First-principles data

Compound & Symmetry & System & lab value & Theory & Result \\
\hline
CrB-type ZrNi & - & - & a = 3.262, b = 9.972, c = 4.103 Å (orthorhombic Cmcm, 300 K, powder XRD, on the paper's own axes) & PBE+D3 & lattice constant a 3.251 Å; unit-cell edge length b 9.880 Å; lattice constant c 4.041 Å \\
Hf1 S2 Se6 Sn3 & #10 & point defect $\mathrm{Te_{S}}$, 1 of 4 replaced & - & r²SCAN+D3(BJ) & lattice constant a 6.609 Å; unit-cell edge length b 3.789 Å; lattice constant c 12.49 Å; average nearest-neighbor distance at the 3-coordinate dopant site 2.875 Å; relative variation of the volume per atom 2.772 % \\
Ba2 O7 Si2 Zn1 & #15 & - & - & RPBE & lattice constant a 8.623 Å; unit-cell edge length b 10.974 Å; lattice constant c 8.642 Å; crystallographic angle β 110.73 deg \\
Ag6 F8 Sr1 & #148 & - & - & GGA-PBEsol & lattice constant a 9.179 Å; lattice constant c 9.415 Å; theoretical density 6.431 g/cm3; nearest-neighbor distance averaged over all atoms 2.251 Å; shortest bond length from F to its first coordination sphere 2.231 Å; longest F bond length in the first coordination shell 2.810 Å \\
Hf3TiSe8 & R-3m & at 6 GPa & - & r²SCAN+D3(BJ) & lattice constant a 7.210 Å; lattice constant c 17.64 Å; theoretical density 7.622 g/cm3; nearest-neighbor distance averaged over all atoms 2.576 Å; shortest bond length from Hf to its first coordination sphere 2.614 Å; longest Hf bond length in the first coordination shell 2.617 Å \\
Hg3Sn3Se4Te2 & C2/m & - & - & r²SCAN & lattice constant a 13.19 Å; unit-cell edge length b 6.067 Å; lattice constant c 8.463 Å; theoretical density 7.831 g/cm3; nearest-neighbor distance averaged over all atoms 2.912 Å; cell angle beta (conventional cell) 106.8 deg \\
Ti5V7 & P-3m1 & - & - & r²SCAN & lattice constant a 5.030 Å; lattice constant c 8.221 Å \\
F8 Ge2 Sn1 & #12 & - & - & r²SCAN+rVV10 & lattice constant a 9.184 Å; unit-cell edge length b 7.175 Å; lattice constant c 5.093 Å; theoretical density 4.249 g/cm3; nearest-neighbor distance averaged over all atoms 1.927 Å; cell angle beta (conventional cell) 104.3 deg \\
Hf3 P1 Te3 & #11 & - & - & r²SCAN & lattice constant a 8.025 Å; unit-cell edge length b 3.910 Å; lattice constant c 11.14 Å \\
1T-TiS$_2$ & - & - & a = 3.408, c = 5.7 Å (hexagonal) & r²SCAN+D3 & lattice constant a 3.404 Å; lattice constant c 5.698 Å \\
C12H10Cl2ZnN2O4 & P-1 & -3% uniaxial strain along [100] & - & HSE06+D3 & lattice constant a 3.495 Å; unit-cell edge length b 6.666 Å; lattice constant c 14.10 Å; theoretical density 1.982 g/cm3; nearest-neighbor distance averaged over all atoms 1.252 Å; shortest bond length from O to its first coordination sphere 1.015 Å \\
Mo1 Ta4 Te10 & #160 & - & - & r²SCAN+rVV10 & lattice constant a 3.661 Å; lattice constant c 104.4 Å; theoretical density 8.616 g/cm3; nearest-neighbor distance averaged over all atoms 2.779 Å \\
Ba3SSe2 & Immm & - & - & r²SCAN & lattice constant a 4.644 Å; unit-cell edge length b 6.579 Å; lattice constant c 13.95 Å; theoretical density 4.692 g/cm3; nearest-neighbor distance averaged over all atoms 3.262 Å; average distance d$_{avg}$ from Ba to the 6 nearest atoms 3.287 Å \\
CuAlSTe & Cc & Cl substituting for Te, 1 in 8 & - & r²SCAN & lattice constant a 8.050 Å; unit-cell edge length b 7.969 Å; lattice constant c 6.831 Å; average nearest-neighbor distance at the 4-coordinate dopant site 2.899 Å; relative variation of the volume per atom -0.123 % \\
SrAgP & P63/mmc & - & a = 4.409, c = 8.23 Å (diffraction) & r²SCAN & lattice constant a 4.407 Å; lattice constant c 8.317 Å \\
IrSi3 & P63mc & - & a = 4.35, c = 6.63 Å (hexagonal) & r²SCAN & lattice constant a 4.729 Å; lattice constant c 6.391 Å \\
cubic Laves phase TiCr$_2$ & - & under 16 GPa & TiCr2 (Fd-3m) at ambient pressure: a = 6.939 Å (polycrystal, Powder X-ray diffraction with Si standard) & r²SCAN & lattice constant a 6.661 Å; theoretical density 6.826 g/cm3; nearest-neighbor distance averaged over all atoms 2.491 Å; shortest bond length from Ti to its first coordination sphere 2.762 Å; longest Ti bond length in the first coordination shell 2.884 Å; volume change -6.331 % \\
Ba2LuSbO6 & Fm-3m & - & - & r²SCAN & lattice constant a 8.374 Å; theoretical density 7.550 g/cm3; nearest-neighbor distance averaged over all atoms 2.207 Å \\
As1 Ga1 In4 Sb4 & #44 & under 3 GPa & - & r²SCAN & lattice constant a 4.434 Å; unit-cell edge length b 4.432 Å; lattice constant c 31.33 Å; theoretical density 5.886 g/cm3; nearest-neighbor distance averaged over all atoms 2.689 Å; shortest bond length from In to its first coordination sphere 2.639 Å \\
Cu3 Ni2 Pt1 & #187 & - & - & r²SCAN & lattice constant a 2.585 Å; lattice constant c 12.46 Å; theoretical density 11.59 g/cm3; nearest-neighbor distance averaged over all atoms 2.501 Å \\
Na3 Sb1 Se4 & #121 & - & - & r²SCAN & lattice constant a 6.643 Å; theoretical density 3.204 g/cm3; nearest-neighbor distance averaged over all atoms 2.638 Å \\
lithium niobate-type MgTiO$_3$ & - & uniaxial strain ε = +0.75% along [1$\bar{1}$00] & MgTiO3 (LiNbO3-type, R3c): a = 5.077, c = 13.716 Å (quenched from 21 GPa and 1600 °C, measured at ambient pressure, powder X-ray diffraction); unstrained MgTiO3 (geikielite, R-3): density 3.895 g/cm³ (299 K, X-ray cell volume) & HSE & lattice constant a 5.085 Å; lattice constant c 13.68 Å; theoretical density 3.929 g/cm3; nearest-neighbor distance averaged over all atoms 1.882 Å; shortest bond length from Mg to its first coordination sphere 2.044 Å; longest Mg bond length in the first coordination shell 2.148 Å \\
C$_6$H$_8$N$_2$S$_2$ & #14 & under 4.5 GPa & - & r²SCAN+D3(BJ) & lattice constant a 3.545 Å; unit-cell edge length b 8.751 Å; lattice constant c 9.991 Å; theoretical density 1.846 g/cm3; nearest-neighbor distance averaged over all atoms 1.212 Å \\
Cd1 Hg2 S3 & #36 & point defect $\mathrm{Cu_{Hg}}$, 1 of 12 replaced & - & r²SCAN & lattice constant a 12.42 Å; unit-cell edge length b 7.174 Å; lattice constant c 6.793 Å; average nearest-neighbor distance at the 4-coordinate dopant site 2.308 Å; relative variation of the volume per atom -2.335 % \\
Ta2Cr3C2N3 & P3m1 & - & - & r²SCAN & lattice constant a 2.824 Å; lattice constant c 13.57 Å; theoretical density 10.34 g/cm3; nearest-neighbor distance averaged over all atoms 2.083 Å; shortest bond length from Ta to its first coordination sphere 2.207 Å; longest Ta bond length in the first coordination shell 2.243 Å \\
Nb8 Ta1 Zr3 & #160 & biaxially strained by +0.5% in the (10$\bar{1}$0) plane & - & r²SCAN & lattice constant a 5.483 Å; lattice constant c 27.18 Å; theoretical density 8.382 g/cm3; nearest-neighbor distance averaged over all atoms 2.886 Å; shortest bond length from Zr to its first coordination sphere 3.170 Å; longest Zr bond length in the first coordination shell 3.438 Å \\
Ag5 Mg1 Sc4 & #123 & - & - & r²SCAN & lattice constant a 3.369 Å; lattice constant c 17.27 Å; theoretical density 6.300 g/cm3; nearest-neighbor distance averaged over all atoms 2.936 Å; smallest interatomic separation 2.907 Å \\
Ag2 Ge1 Mg1 O4 & #82 & - & - & r²SCAN & lattice constant a 5.055 Å; lattice constant c 8.597 Å; theoretical density 5.695 g/cm3; nearest-neighbor distance averaged over all atoms 1.937 Å \\
Ag4 Co3 Ir1 Te8 & #166 & biaxially strained by -2% in the (0001) plane & - & r²SCAN & lattice constant a 7.572 Å; lattice constant c 24.08 Å; theoretical density 7.587 g/cm3; nearest-neighbor distance averaged over all atoms 2.581 Å; shortest bond length from Ag to its first coordination sphere 2.668 Å; longest Ag bond length in the first coordination shell 2.686 Å \\
Ag1 Al7 Ca2 & #115 & point defect $\mathrm{Cu_{Ag}}$, 1 of 4 replaced & - & r²SCAN & lattice constant a 4.246 Å; lattice constant c 11.40 Å; average nearest-neighbor distance at the 4-coordinate dopant site 2.535 Å; relative variation of the volume per atom -0.863 % \\
Cu4 S4 Zr1 & #121 & - & - & r²SCAN & lattice constant a 5.547 Å; lattice constant c 10.74 Å; theoretical density 4.759 g/cm3; nearest-neighbor distance averaged over all atoms 2.324 Å \\
Pb3SnS4 & Amm2 & - & - & r²SCAN & lattice constant a 8.438 Å; unit-cell edge length b 4.144 Å; lattice constant c 11.95 Å; theoretical density 6.901 g/cm3; nearest-neighbor distance averaged over all atoms 2.655 Å \\